1. orthorhombic LaYCo<sub>2</sub>(010) slab [Amm2], t<sub>film</sub> = 6.0 Å: DFT (r2SCAN) calculated bandgap 0.00 eV
2. ZrNbPd14 [P4/mmm]: DFT (r2SCAN) electric field gradient V<sub>zz</sub> at Zr -1.46 ×10²¹ V/m², quadrupole asymmetry parameter for zirconium 0.00, magnitude of the Zr quadrupole coupling constant 6.22 MHz, highest Zr NQR frequency 1.87 MHz, electric field gradient V<sub>zz</sub> at Nb -2.61 ×10²¹ V/m², quadrupole asymmetry parameter for niobium 0.00
3. rhombohedral BaLa(BO<sub>3</sub>)<sub>2</sub> [R-3]: DFT (r2SCAN) electric field gradient V<sub>zz</sub> at Ba -3.71 ×10²¹ V/m², quadrupole asymmetry parameter for barium 0.00, magnitude of the Ba quadrupole coupling constant 21.2 MHz, highest Ba NQR frequency 10.6 MHz, electric field gradient V<sub>zz</sub> at La -7.52 ×10²¹ V/m², quadrupole asymmetry parameter for lanthanum 0.00
4. monoclinic Sb<sub>2</sub>OTe<sub>2</sub> [C2/m]: r2SCAN+rVV10 shifted to the HSE06 gap RI at 589 nm (along a) 4.21, refractive index along c* at a wavelength of 589 nm 4.92, refractive index n<sub>b</sub> at 589 nm 5.90
5. triclinic Cs<sub>24</sub>Sn<sub>7</sub>As<sub>2</sub>Te<sub>23</sub>(011) slab [P1]: DFT (r2SCAN) (remark: perhaps lowered by a distortion) E<sub>surf</sub> 0.22 J/m^2
6. NpVI6 [P-31m], 237Np Mössbauer spectrum: r2SCAN+rVV10 δ(Np) relative to NpAl<sub>2</sub> 4 mm/s
7. orthorhombic Rb<sub>2</sub>P<sub>3</sub> [Fmmm], p-type carriers: HSE06 with spin–orbit coupling Seebeck coefficient (1e+18 cm⁻³ doping, 300 K) 467 μV/K, Seebeck coefficient (1e+19 cm⁻³ doping, 300 K) 273 μV/K, Seebeck coefficient (1e+20 cm⁻³ doping, 300 K) 108 μV/K, Seebeck coefficient (1e+21 cm⁻³ doping, 300 K) 29 μV/K
8. Ba2NiRh3Sn4 [P-4m2]: DFT (r2SCAN) electronic density of states N(E<sub>F</sub>) with SO coupling 0.74 per eV per atom
9. orthorhombic Al<sub>2</sub>GaPAs<sub>2</sub> [Imm2]: DFT (PBEsol) min. optical phonon freq. at Γ (imag. as negative) 90.53 cm⁻¹, relative permittivity ε<sub>r</sub> (electronic contribution, averaged over directions) 10.10, n<sub>avg</sub> (long-wavelength limit, mean over directions) 3.179
10. LiSiON [Pca21]: DFT (r2SCAN) average Li vibrational frequency ω<sub>av</sub> 408 cm⁻¹, average Si vibrational frequency ω<sub>av</sub> 554 cm⁻¹, average O vibrational frequency ω<sub>av</sub> 480 cm⁻¹, average N vibrational frequency ω<sub>av</sub> 683 cm⁻¹
11. γ-BiB3O6 [P21/c]: DFT (r2SCAN) pressure shift rate of the highest-frequency vibrational mode 5.9 cm-1/GPa, mode Grüneisen parameter of the highest-frequency phonon 0.72, smallest Gruneisen parameter of phonon modes at 50 cm-1 and above -1.8, bulk modulus 143 GPa [measured: BiB3O6 (C2): bulk modulus = 38 GPa (high-pressure powder XRD)]
12. orthorhombic NiRh<sub>2</sub>Ir<sub>2</sub> [Immm]: DFT (r2SCAN) PDOS(E<sub>F</sub>) of nickel 3d orbitals per eV per atom of Ni 1.11, PDOS(E<sub>F</sub>) of rhodium 4d orbitals per eV per atom of Rh 1.05, PDOS(E<sub>F</sub>) of iridium 5d orbitals per eV per atom of Ir 1.14
13. monoclinic Ca<sub>2</sub>LaPt<sub>2</sub> [P2<sub>1</sub>/m]: DFT (r2SCAN) bulk resistivity times mean free path along the axis where the product is largest 35.5 ×10⁻¹⁶ Ω m²
14. Ca2AgCuF8 [P-1]: DFT (r2SCAN) Pugh ratio (K/G) 2.00, longitudinal elastic wave velocity (v<sub>l</sub>) 5.04 km s⁻¹, speed of sound (transverse waves) 2.76 km s⁻¹, average sound speed v<sub>avg</sub> 3.08 km s⁻¹, Debye temperature 387 K, lower limit of lattice thermal conductivity 1.0 W/(m·K)
15. NaLi2CrO4 [I-42m]: DFT (PBEsol) net spin moment 0.12 Bohr magnetons per atom
16. hexagonal NdMgPt(11-20) slab [P-62m], terminated by 2 Mg over 3 Pt and, on the other side, terminated by Mg over 2 Nd: DFT (r2SCAN) surface energy γ̄ (mean of top and bottom surfaces) 1.01 J/m^2, mean surface stress (f<sub>xx</sub> + f<sub>yy</sub>)/2 (tension positive) 1.1 N/m
17. Ti5Rh4Pt [P4/mmm], on the lattice of Ti5Co4Pt: DFT (r2SCAN) N(E) within ~0.2 eV of E<sub>F</sub> 1.178 states/eV per atom
18. tellurohauchecornite (BiNi<sub>9</sub>TeS<sub>8</sub>): hybrid DFT (HSE06) largest sphere-integrated Ni moment magnitude 1.08 Bohr magnetons
19. orthorhombic Zr<sub>2</sub>CoGe [Pmn2<sub>1</sub>]: DFT (r2SCAN) electric field gradient V<sub>zz</sub> at Co 4.09 ×10²¹ V/m², quadrupole asymmetry parameter for cobalt 0.60, magnitude of the Co quadrupole coupling constant 41.5 MHz, highest Co NQR frequency 8.56 MHz, electric field gradient V<sub>zz</sub> at Ge -3.49 ×10²¹ V/m², quadrupole asymmetry parameter for germanium 0.88
20. tetragonal LuScIn<sub>2</sub> [P4/mmm]: optPBE-vdW mean atomic volume 24.0 Å3/atom
21. tetragonal Ca<sub>8</sub>CoBi<sub>3</sub>N<sub>3</sub> [P4/mmm]: r2SCAN+rVV10 formation energy -1.09 eV per atom
22. triclinic Na<sub>2</sub>Mg(SeO<sub>4</sub>)<sub>2</sub>·2H<sub>2</sub>O [P-1]: DFT (r2SCAN) hole effective mass along a direction 15° from [10−1] 4.0 m_0, effective hole mass along a direction 19 degrees from the crystallographic b axis 9.1 m_0, hole effective mass along a direction 4° from [111] 13 m_0
23. La2Sc [Immm]: DFT (r2SCAN) calculated bandgap 0.00 eV
24. monoclinic Mo<sub>2</sub>NiP [C2/m]: DFT (r2SCAN) bulk elastic modulus 264 GPa